In experiments on CN (Pnnm), the bulk modulus is 365 GPa (single crystal, single-crystal XRD on decompression). With first-order quasi-harmonic phonons in HSE06 (with r2SCAN's k-mesh correction), we obtain for CN in Pnnm a Reuss bulk modulus at 300 K by HSE06 of 351.2 GPa, a mean Grüneisen parameter at 300 K by HSE06 of 0.85, a heat capacity at constant pressure at 300 K by HSE06 of 15.6 J/(mol K), a thermal pressure coefficient at 300 K by HSE06 of 1.78 MPa/K, a volume at 300 K with vibrations by HSE06 of 6.14 Å³ per atom and a share of the positive part of the expansion at 300 K that modes with a negative Grüneisen parameter cancel, by HSE06 of 0.00 %.
With first-order quasi-harmonic phonons in HSE06 (with r2SCAN's k-mesh correction), we obtain for PrVO4 (praseodymium vanadium oxide) in I41/amd a Reuss bulk modulus at 300 K by HSE06 of 112.7 GPa, a mean linear thermal expansion from 300 to 1000 K by HSE06 of 5.3 10⁻⁶/K, a mean linear thermal expansion at 300 K by HSE06 of 4.4 10⁻⁶/K, a mean Grüneisen parameter at 300 K by HSE06 of 0.73, a heat capacity at constant pressure at 300 K by HSE06 of 112.2 J/(mol K) and a thermal pressure coefficient at 300 K by HSE06 of 1.52 MPa/K.
With first-order quasi-harmonic phonons in HSE06 (with r2SCAN's k-mesh correction), we obtain for Ca3Ga2N4 in C2/c a Reuss bulk modulus at 300 K by HSE06 of 109.5 GPa, a mean linear thermal expansion from 300 to 1000 K by HSE06 of 11.4 10⁻⁶/K, a mean linear thermal expansion at 300 K by HSE06 of 10.0 10⁻⁶/K, a mean Grüneisen parameter at 300 K by HSE06 of 1.39, a heat capacity at constant pressure at 300 K by HSE06 of 181.8 J/(mol K) and a thermal pressure coefficient at 300 K by HSE06 of 3.37 MPa/K.
In experiments on CaAl2O4 (P21/c), the linear thermal expansion coefficient is 6.8 10⁻⁶/K (273 to 1473 K) and the heat capacity is 120.6 J/(mol K) (298 K). With first-order quasi-harmonic phonons in HSE06 (with r2SCAN's k-mesh correction), we obtain for calcium ferrite-type CaAl2O4 in Pnma a Reuss bulk modulus at 300 K by HSE06 of 193.6 GPa, a mean linear thermal expansion from 300 to 1000 K by HSE06 of 10.23 10⁻⁶/K, a mean linear thermal expansion at 300 K by HSE06 of 8.3 10⁻⁶/K, a mean Grüneisen parameter at 300 K by HSE06 of 1.59, a heat capacity at constant pressure at 300 K by HSE06 of 123.9 J/(mol K) and a thermal pressure coefficient at 300 K by HSE06 of 4.87 MPa/K.
Calculations on Ba2Sc2O5 (barium scandium oxide) in Pbam with first-order quasi-harmonic phonons in HSE06 (with r2SCAN's k-mesh correction) yield a Reuss bulk modulus at 300 K by HSE06 of 103.3 GPa, a mean linear thermal expansion from 300 to 1000 K by HSE06 of 12.3 10⁻⁶/K, a mean linear thermal expansion at 300 K by HSE06 of 11.2 10⁻⁶/K, a mean Grüneisen parameter at 300 K by HSE06 of 1.61, a heat capacity at constant pressure at 300 K by HSE06 of 189.9 J/(mol K) and a thermal pressure coefficient at 300 K by HSE06 of 3.55 MPa/K.
Calculations on Zn3InAlO6 (zinc indium aluminum oxide) in R3m with first-order quasi-harmonic phonons in HSE06 (with r2SCAN's k-mesh correction) yield a Reuss bulk modulus at 300 K by HSE06 of 162.7 GPa, a mean linear thermal expansion at 300 K by HSE06 of 5.5 10⁻⁶/K, a mean Grüneisen parameter at 300 K by HSE06 of 0.99, a heat capacity at constant pressure at 300 K by HSE06 of 211 J/(mol K), a thermal pressure coefficient at 300 K by HSE06 of 2.71 MPa/K and a volume at 300 K with vibrations by HSE06 of 11.59 Å³ per atom.
When AgGaO2 (R-3m) is measured, the bulk modulus is 172 GPa (delafossite, powder, high-pressure X-ray diffraction). With first-order quasi-harmonic phonons in HSE06 (with r2SCAN's k-mesh correction), we obtain for α-AgGaO2 in R-3m a Reuss bulk modulus at 300 K by HSE06 of 145.3 GPa, a mean linear thermal expansion from 300 to 1000 K by HSE06 of 9.7 10⁻⁶/K, a mean linear thermal expansion at 300 K by HSE06 of 8.2 10⁻⁶/K, a mean Grüneisen parameter at 300 K by HSE06 of 1.34, a heat capacity at constant pressure at 300 K by HSE06 of 80.4 J/(mol K) and a thermal pressure coefficient at 300 K by HSE06 of 3.65 MPa/K.
When MgF2 (Pbcn) is measured, the bulk modulus is 69 GPa (α-PbO2 type). When MgF2 (P42/mnm) is measured, the linear thermal expansion coefficient is 11.5 10⁻⁶/K (ceramic, 293 to 773 K, hot-pressed), the Grüneisen parameter is 1.02 (298 K), the heat capacity is 62.7 J/(mol K) and the volume is 10.88 Å³/atom (diffraction). Calculations on MgF2 (magnesium fluoride) in Pbcn with first-order quasi-harmonic phonons in HSE06 (with r2SCAN's k-mesh correction) yield a Reuss bulk modulus at 300 K by HSE06 of 92.1 GPa, a mean linear thermal expansion at 300 K by HSE06 of 12.0 10⁻⁶/K, a mean Grüneisen parameter at 300 K by HSE06 of 1.10, a heat capacity at constant pressure at 300 K by HSE06 of 61.8 J/(mol K), a thermal pressure coefficient at 300 K by HSE06 of 3.39 MPa/K and a volume at 300 K with vibrations by HSE06 of 11.01 Å³ per atom.
In the lab, Al4C3 (R-3m) shows a bulk modulus of 233 GPa and a heat capacity of 27.91 cal/(mol K) (298 K). Calculations on rhombohedral Al4C3 with first-order quasi-harmonic phonons in HSE06 (with r2SCAN's k-mesh correction) yield a Reuss bulk modulus at 300 K by HSE06 of 167.3 GPa, a mean linear thermal expansion from 300 to 1000 K by HSE06 of 7.5 10⁻⁶/K, a mean linear thermal expansion at 300 K by HSE06 of 5.6 10⁻⁶/K, a mean Grüneisen parameter at 300 K by HSE06 of 1.20, a heat capacity at constant pressure at 300 K by HSE06 of 115.5 J/(mol K) and a thermal pressure coefficient at 300 K by HSE06 of 2.83 MPa/K.
Calculations on InAl2N3 (indium aluminum nitride) in Cmc21 with first-order quasi-harmonic phonons in HSE06 (with r2SCAN's k-mesh correction) yield a Reuss bulk modulus at 300 K by HSE06 of 183.4 GPa, a mean linear thermal expansion from 300 to 1000 K by HSE06 of 5.0 10⁻⁶/K, a mean linear thermal expansion at 300 K by HSE06 of 3.3 10⁻⁶/K, a mean Grüneisen parameter at 300 K by HSE06 of 0.80, a heat capacity at constant pressure at 300 K by HSE06 of 99.0 J/(mol K) and a thermal pressure coefficient at 300 K by HSE06 of 1.85 MPa/K.
Calculations on Zn3ScAlO6 (zinc scandium aluminum oxide) in R3m with first-order quasi-harmonic phonons in HSE06 (with r2SCAN's k-mesh correction) yield a Reuss bulk modulus at 300 K by HSE06 of 166.0 GPa, a mean linear thermal expansion at 300 K by HSE06 of 5.5 10⁻⁶/K, a mean Grüneisen parameter at 300 K by HSE06 of 1.00, a heat capacity at constant pressure at 300 K by HSE06 of 209 J/(mol K), a thermal pressure coefficient at 300 K by HSE06 of 2.78 MPa/K and a volume at 300 K with vibrations by HSE06 of 11.33 Å³ per atom.